First-principles data

La3Te4 (space group I-43d) (-1% uniaxial strain along [110]) was studied in MACE-MPA-0 (machine-learned potential), where its average volume per atom equals 32.5 Å³ per atom. Experiment gives unstrained La3Te4 (I-43d) a volume of 31.88 Å³/atom (diffraction). Within r²SCAN, shandite-type Ni$_{3}$Sn$_{2}$S$_{2}$ is found to have a ħΩ_p of 3.3 eV, a root-mean-square Fermi velocity of 0.41 ×10⁶ m/s, an electronic density of states N(E$_{F}$) for both spin directions of 0.41 per eV per atom, an Eliashberg coupling constant λ of 0.38, a λ$_{tr}$ of 0.36 and a phonon energy at which the cumulative transport electron-phonon coupling reaches half its total of 14 meV. Within r²SCAN, Ba$_{2}$RhPt$_{3}$Sn$_{4}$ (space group P-4m2, no. 115) is found to have a formation energy from the elements of -0.81 eV per atom. Be(0001) on BAs(110) (zinc blende structure) was studied in r²SCAN+rVV10 with HSE06 band edges, where its n-type Schottky barrier height equals 1.00 eV. Within r²SCAN, Ti6RhIr5 (space group C2/m) is found to have a calculated energy gap of 0.00 eV. Within r²SCAN+rVV10 with HSE06 band edges, a sodium self-interstitial in NaBr·2H$_{2}$O (space group P2$_{1}$/c, no. 14) (in the growth limit that most favours this defect) (remark: further charges may be stable) is found to have a defect formation enthalpy with the Fermi energy at midgap of 0.74 eV. A hydrogen interstitial in Tl$_{3}$SbS$_{3}$ (space group R3m, no. 160) (in the growth limit that most favours this defect) was studied in r²SCAN+rVV10 with HSE06 band edges, where its defect formation enthalpy with the Fermi energy at midgap equals 1.15 eV. A neutral Sc interstitial in ScFe2SnO6 (space group R3) (40-atom cell) was studied in r²SCAN, where its maximum displacement of a host atom from its unrelaxed position equals 2.954 angstrom. Y$_{6}$Ir$_{5}$Cu (space group Immm, no. 71) was studied in r²SCAN, where its formation energy from the elements equals -0.79 eV per atom. ZnGa2Te3Se (space group P1) was studied in HSE06 + SOC, where its intrinsic S at T = 900 K (DOS scattering model) equals -718 μV K⁻¹. A neutral vacant oxygen site in gillespite I (BaFeSi$_{4}$O$_{10}$) (Wyckoff position 8f (0.53, 0.47, 0.25), in the O-rich limit) was studied in r²SCAN+U, where its total magnetic moment change ΔM equals 0.0 μ_B. Within r²SCAN+rVV10, Gd$_{2}$GePo (space group R-3m, no. 166) is found to have a magnetic moment per atom of 0.00 μ_B/atom. BaTiN2 (space group No. 122) was studied in PBEsol, where its average volume per atom equals 16.6 Å³ per atom. Y3Ge (space group Cmcm) was studied in r²SCAN, where its mass per unit volume equals 4.92 g/cc, its E$_{coh}$ equals 4.65 eV per atom and its DOS at the Fermi level equals 0.52 per eV per atom. Within r²SCAN+rVV10, Pnnm CuSe2(101) on I41/amd HfSiO4(100) is found to have a shortest interfacial contact distance of 2.16 angstrom and an interface dipole of -0.18 eV. Na$_{2}$H$_{2}$P$_{2}$O$_{7}$·6H$_{2}$O (space group C2/c, no. 15) was studied in r²SCAN+rVV10, where its hole effective mass m$_{h}$* at 4° from [001] equals 5.9 m0 and its m* of holes at 4° from the normal to (100) equals 43 m0.